Computed values

We ran r²SCAN on BeHgS2 (beryllium mercury sulfide) (R3m) and found that its density is 5.768 g/cm³, its mean distance to the nearest neighbour is 2.202 Å, its lattice constant a is 3.755 Å, its lattice constant c is 19.36 Å and its mean distance from the Be site to its 5 nearest neighbours is 2.514 Å.
When MnP4O11 (P21/c) is calculated with r2SCAN+U, the electron density of states mass is 0.34 m_e, the effective density of conduction states at 300 K is 5e+18 per cm³, the distance to the next conduction band of its spin is 0.13 eV, the distance to the conduction bottom of the other spin is 0.16 eV, the hole mass is 25 m_e and the hole density of states mass is 13 m_e.
We ran r2SCAN+rVV10 on ZrSe2S (P21/m) and found that its bulk over shear modulus is 1.55, its longitudinal sound speed is 3.82 km/s, its transverse sound speed is 2.25 km/s, its mean sound speed is 2.49 km/s, its Debye temperature is 261 K and its minimum lattice thermal conductivity is 0.57 W/(m K).
When Cu2CdGeSe3Te (Cm) (-1% uniaxial strain parallel to [010]) is calculated with GGA-PBEsol, the lowest optical phonon at the zone centre (negative if imaginary) is 43.07 cm⁻¹.
We ran r²SCAN on YPdGe3 (yttrium palladium germanide) (P2/m) and found that its mean Bader charge (Y) is 1.73 e, its mean Bader charge (Pd) is -0.92 e and its mean Bader charge (Ge) is -0.27 e.
We ran r²SCAN on the Rh-Au-Sn compound Rh2AuSn (Fm-3m) and found that its electrons per atom (filled shells, Rh 4d) is 8.5, its band centre from the Fermi level (filled shells, Rh 4d) is -2.10 eV, its electrons per atom (filled shells, Au 5d) is 9.7, its band centre from the Fermi level (filled shells, Au 5d) is -4.45 eV, its electrons per atom (filled shells, Sn 5s) is 1.3 and its band centre from the Fermi level (filled shells, Sn 5s) is -8.26 eV.
We ran r²SCAN on a neutral N vacancy in MgHf3N4 (Pm-3m) (N-rich) and found that its defect formation energy is 3.97 eV.
We ran PBE0 on Si13CO28 (I-4) and found that its volume is 14.2 Å³ per atom.
When the Sc-Pt-Cu-Ag compound Sc4PtCu2Ag (R-3m) is calculated with r²SCAN, the colour CIELAB (L*) is 70, the colour CIELAB (a*) is 9, the colour CIELAB (b*) is 18 and the colour CIELAB (C*) is 20.
We ran r2SCAN+rVV10 on Pr2O2Se(0001) covered by Re(0001) and found that its shortest distance across is 2.20 Å and its interface dipole is 2.21 eV.
We ran r²SCAN on Ca4Al6O13 (I-43m) (remark: signs depend on the cell's orientation) and found that its Pockels coefficient (r41) is 0.77 pm/V.
We ran r²SCAN on X1-Lu2SiO5 and found that its volume is 12.2 Å³ per atom. Measurements on it find a volume of 12.04 Å³/atom (diffraction).
We ran r²SCAN on LaRhCuP2 (lanthanum rhodium copper phosphide) (I-4m2) and found that its permittivity at 633 nm (ε1) is 1.1 and its permittivity at 633 nm (ε2) is 17.
When the (201) face of Li6Sn4S5 (lithium tin sulfide) (C2/m) is calculated with r2SCAN+rVV10, the surface energy is 0.46 J/m².
We ran r2SCAN+rVV10 on a-In16P12Te72 (remark: a learned potential made the glass; its conductivities tend to be high) and found that its Cahill-Pohl minimum thermal conductivity at 300 K is 0.25 W/(m K), its Cahill-Pohl minimum thermal conductivity at high temperature is 0.25 W/(m K), its longitudinal speed of sound is 2.27 km/s and its transverse speed of sound is 1.24 km/s.
We ran r²SCAN on YNi6Ge4 (P-6m2) and found that its mean Bader charge (Y) is 1.70 e, its mean Bader charge (Ni) is -0.18 e and its mean Bader charge (Ge) is -0.16 e.